Calculated properties

compound, space group, method, result, experiment
Cu2InAlSeS3, P1, r2SCAN, theoretical smallest valence-to-conduction band separation at the same k-point 1.03 eV, -
Na2YRhO4, P2/m, HSE06, theoretical smallest valence-to-conduction band separation at the same k-point 2.90 eV; theoretical E_g^SOC 2.90 eV, -
triclinic C26H32B2N2P2, "P-1, #2", r²SCAN+rVV10, theoretical smallest valence-to-conduction band separation at the same k-point 4.10 eV, -
PbAl2Se2S2, Cccm, HSE06, theoretical smallest valence-to-conduction band separation at the same k-point 3.02 eV; theoretical E_g^SOC 2.41 eV; theoretical minimum vertical band gap in the presence of SOC 2.41 eV, -
triclinic TlSbSeS, "P-1, #2", HSE06, theoretical smallest valence-to-conduction band separation at the same k-point 1.43 eV; theoretical E_g^SOC 1.18 eV; theoretical minimum vertical band gap in the presence of SOC 1.39 eV, -
hexagonal Pb7Cl2F12, "P-6, #174", GW (G0W0 from r²SCAN), theoretical smallest valence-to-conduction band separation at the same k-point 6.62 eV; quasiparticle weight at the valence band maximum 0.79; Z_CBM 0.84; theoretical E_g^SOC 6.15 eV; theoretical minimum vertical band gap in the presence of SOC 6.18 eV, -
scheelite-type BiLiF4, -, HSE06, theoretical smallest valence-to-conduction band separation at the same k-point 6.53 eV; theoretical E_g^SOC 5.41 eV; theoretical minimum vertical band gap in the presence of SOC 5.65 eV, -
MgMnV2O6, Cm, r²SCAN+U, theoretical smallest valence-to-conduction band separation at the same k-point 1.40 eV, -
Ra(OH)Br, Pnma, HSE06, theoretical smallest valence-to-conduction band separation at the same k-point 5.27 eV; theoretical E_g^SOC 5.11 eV; theoretical minimum vertical band gap in the presence of SOC 5.11 eV, -
monoclinic Al2Li2Te3Se, "C2, #5", r²SCAN+rVV10, theoretical smallest valence-to-conduction band separation at the same k-point 2.71 eV; theoretical E_g^SOC 2.54 eV, -
tetragonal Cd2Ag2RbCl7, "I4/mmm, #139", r²SCAN+rVV10, theoretical smallest valence-to-conduction band separation at the same k-point 2.79 eV, -
orthorhombic BiSrO2Cl, "Cmcm, #63", r²SCAN+rVV10, theoretical smallest valence-to-conduction band separation at the same k-point 3.99 eV, band gap 3.5 eV (powder)
NaCl-type calcium selenide, -, HSE06, theoretical smallest valence-to-conduction band separation at the same k-point 4.01 eV; theoretical E_g^SOC 2.82 eV; theoretical minimum vertical band gap in the presence of SOC 3.89 eV, "smallest direct gap 4.9 eV (NaCl type, single crystal, 2 K, direct gap at X point), band gap 3.85 eV (NaCl type, single crystal, 2 K, indirect, X conduction band to Γ valence band)"
monoclinic NpK3Cl6, "P21/c, #14", HSE06, theoretical smallest valence-to-conduction band separation at the same k-point 3.82 eV, -
cubic Sn2CuCa6N, "Fm-3m, #225", HSE06, theoretical smallest valence-to-conduction band separation at the same k-point 0.89 eV, -
rhombohedral UCs6S6, "R-3, #148", HSE06, theoretical smallest valence-to-conduction band separation at the same k-point 2.40 eV; theoretical E_g^SOC 2.12 eV; theoretical minimum vertical band gap in the presence of SOC 2.12 eV, -
Cu2MnSiSe4, Pmn21, HSE06, theoretical smallest valence-to-conduction band separation at the same k-point 2.10 eV, -
trigonal IrSHSe, "P3m1, #156", HSE06, theoretical smallest valence-to-conduction band separation at the same k-point 2.62 eV; theoretical E_g^SOC 2.15 eV; theoretical minimum vertical band gap in the presence of SOC 2.49 eV, -
orthorhombic OsPaCo2O8, "Cmmm, #65", HSE06, theoretical smallest valence-to-conduction band separation at the same k-point 1.35 eV, -
Mg(BH4)2, F222, HSE06, theoretical smallest valence-to-conduction band separation at the same k-point 7.73 eV; theoretical E_g^SOC 7.73 eV, -
HgZr2Br4, C2/m, HSE06, theoretical smallest valence-to-conduction band separation at the same k-point 1.01 eV; theoretical E_g^SOC 0.99 eV; theoretical minimum vertical band gap in the presence of SOC 1.01 eV, -
monoclinic Ta2MgN4, "Cc, #9", r2SCAN, theoretical smallest valence-to-conduction band separation at the same k-point 1.66 eV; theoretical E_g^SOC 1.61 eV, -
cubic MnMgAc2O6, "Fm-3m, #225", HSE06, theoretical smallest valence-to-conduction band separation at the same k-point 4.01 eV; theoretical E_g^SOC 3.78 eV, -
tetragonal InFeF3, "I4/mcm, #140", HSE06, theoretical smallest valence-to-conduction band separation at the same k-point 2.85 eV, -
monoclinic PaCeSr2N4, "P2/m, #10", HSE06, theoretical smallest valence-to-conduction band separation at the same k-point 0.31 eV, -
CaMnP2O7, P-1, HSE06, theoretical smallest valence-to-conduction band separation at the same k-point 5.80 eV, -
YbPu(PO4)2, C2, HSE06, theoretical smallest valence-to-conduction band separation at the same k-point 1.15 eV, -
o-lithium tetrahydroborate, -, HSE06, theoretical smallest valence-to-conduction band separation at the same k-point 8.43 eV; theoretical E_g^SOC 8.43 eV, -
triclinic C5H9N2NaO6, "P-1, #2", HSE06, theoretical smallest valence-to-conduction band separation at the same k-point 2.99 eV; theoretical E_g^SOC 2.96 eV, -
CsNaAgF6, C2, HSE06, theoretical smallest valence-to-conduction band separation at the same k-point 2.24 eV, -
monoclinic YLuSi2O7, "C2, #5", HSE06, theoretical smallest valence-to-conduction band separation at the same k-point 6.57 eV; theoretical E_g^SOC 6.51 eV, -
HfNCl, R-3m, GW (G0W0 from r²SCAN), theoretical smallest valence-to-conduction band separation at the same k-point 3.86 eV; quasiparticle weight at the valence band maximum 0.79; Z_CBM 0.82; theoretical E_g^SOC 3.55 eV; theoretical minimum vertical band gap in the presence of SOC 3.84 eV, "smallest direct gap 4.0 eV (powder, optical spectroscopy), band gap 3.5 eV (β, indirect, approximate)"